r2SCAN shifted to the HSE06 gap gives ScAm2NbO6 (scandium americium niobium oxide) (space group P2_1/c, No. 14) a 589 nm refractive index for polarization 17° off the c-axis of 0.75, a nb(589 nm) of 0.80 and an index of refraction at 589 nm along a principal axis tilted 18° from a of 0.64.

r²SCAN gives La2PdN (lanthanum palladium nitride) (space group Cmcm, No. 63) a worst-axis ρ0λ of 60.3 ×10⁻¹⁶ Ω m².

r2SCAN+rVV10 predicts that the (20-1) surface of LaTa2O6 (space group C2/m) has a surface energy per unit area of 1.0 J/m2.

PET-OMat-S (machine-learned potential) predicts that β1-AlCu3 (space group Fm-3m, No. 225) ((111) biaxial strain, ε = +2%) has a cell volume per atom of 13 A^3/atom.

PBEsol+DMFT at 600 K with a fixed double counting predicts that intermetallic MnCo (space group Pm-3m, No. 221) (double counting: fixed, bands: pbesol, kelvin: 600) has a magnetic-ion character at the poorer band edge in DMFT, set to 0 if gapless or if a wide band determines the gap of 0.00 %.

HSE06+SOC predicts that the Ga0.25Al0.75N/Ga0.625Al0.375N heterojunction, (0001) orientation, at the in-plane lattice constant of AlN (remark: this method failed a lab check: barrier for holes) has a valence band offset of Ga0.25Al0.75N with respect to Ga0.625Al0.375N of -0.397 eV.

r2SCAN with HSE06 band edges predicts that Mg on Cu's site in CuScHfSe4 (space group Imma) (remark: further charges may be stable) has a (0/+1) defect level above the top of the valence band of 0.58 eV and a (0/+1) defect level below the bottom of the conduction band of 0.01 eV.

r²SCAN gives the (0001) surface of ZrTi2W2AlC4 (space group P63/mmc) a surface energy per unit area of 2.5 J/m2.

r²SCAN gives intermetallic Sc4PdGa3 (space group Pmm2, No. 25) an EFG Vzz (Pd) of 7.12 ×10²¹ V/m², a ηQ(Pd) of 0.04, a Pd NQCC (absolute value) of 114 MHz and a position of the highest-frequency peak in the palladium NQR spectrum of 34.1 MHz.

r2SCAN+rVV10 gives C12H25Cl3CuN4 (space group R3) a N 2p electron count per atom (filled states) of 3.2, a centroid of the occupied N 2p PDOS (E_VBM = 0) of -5.54 eV, a H 1s electron count per atom (filled states) of 0.7, a centroid of the occupied H 1s PDOS (E_VBM = 0) of -5.74 eV, a Cu 3d electron count per atom (filled states) of 9.4 and a centroid of the occupied Cu 3d PDOS (E_VBM = 0) of -1.91 eV.

GFN1-xTB (tight binding) gives SnPb5Se3Te3 (space group P3m1, No. 156) a lowest optical-branch frequency at the BZ center (negative for an imaginary mode) of 28.55 cm^-1.

r²SCAN predicts that the (10-12) facet of LaScPt2Si2 (lanthanum scandium platinum silicide) (space group P-3m1, No. 164) (Si termination above Pt) has a vacuum work function of 3.9 eV.

HSE06 predicts that K2TiOs3O12 (potassium titanium osmium oxide) (space group C2, No. 5) has a computed minimum vertical gap between the valence and conduction bands of 0.93 eV.

HSE06 gives C20H26CoF8N4O10 (110) (space group P-1, No. 2) (half a plane of H termination above F (out of OFH), O (out of COH), H (out of H2N), F (out of FH2), COH (out of C2OH), O, CoC2, O, C2O (out of C2OH) and FH2, from the bulk band edges) a surface EA of 1.4 eV.

PBEsol gives Hg3Se2Cl2 (space group I2_13, No. 199) a computed Eg of 1.8 eV. Experimentally, it has a band gap of 3.2 eV (diffuse reflectance).

r²SCAN gives intermetallic VMnRu2 (space group P4/mmm, No. 123) (remark: metallic, and in good metals electrons carry most of the heat) a K/μ of 2.19, a speed of sound (longitudinal) of 6.15 km s⁻¹, a transverse sound velocity of 3.28 km s⁻¹, an average sound speed v_avg of 3.66 km s⁻¹, a TD of 457 K and an amorphous limit of the lattice thermal conductivity of 1.2 W/m·K.

r2SCAN+rVV10 gives P-6m2 WC(10-10) on a P-4m2 InGaSb2(001) [zincblende (100)] substrate a shortest nearest-neighbour distance across the interface of 2.13 Å and an interface dipole Δ of 1.10 eV.

r²SCAN gives Nb3AlN (niobium aluminum nitride) (space group Cmcm, No. 63) a density of 7.235 g/cc, an average nearest-neighbor distance of 2.280 Å, an a of 3.250 Å, a length of lattice vector b of 10.71 Å, a length of lattice vector c of 8.432 Å and an average of the 8 shortest interatomic distances from the Al site of 2.720 Å.

r²SCAN predicts that Zr10GaSb6 (zirconium gallium antimonide) (space group P-31m, No. 162) has an imaginary part of the interband dielectric function at 3 eV of 13 and an imaginary part of the interband dielectric function at 5 eV of 11.

r²SCAN predicts that ZnIn5S8 (space group F-43m) has a ΔSC of 0.18 meV, a relative spread of the superconducting gap of 45 %, a London penetration depth λL of 84 nm, a ξ of 460 nm, an electronic specific heat coefficient γ including electron-phonon enhancement of 10 mJ/(K² mol of formula units) and a N_↑(EF) + N_↓(EF) of 0.20 per eV per atom.

r2SCAN+rVV10 gives GeSiSe3 (100) (space group C2/m, No. 12) a surface energy per unit area of 0.3 J/m2.

r2SCAN+rVV10 gives Ta(110) on Ta2O5(100) (B-type pentoxide structure) an interfacial distance of 1.58 Å.

r2SCAN+U gives langasite-type NbFe3Sr3Si2O14 a specific heat c at T = 300 K of 0.531 J/(g K).

r²SCAN gives Na3LiCe3S8 (sodium lithium cerium sulfide) (space group R-3m, No. 166) an energy above the ground-state hull of 80 meV atom⁻¹, a cohesive energy Ec of 4.46 eV/atom and a density of 3.42 g/cc.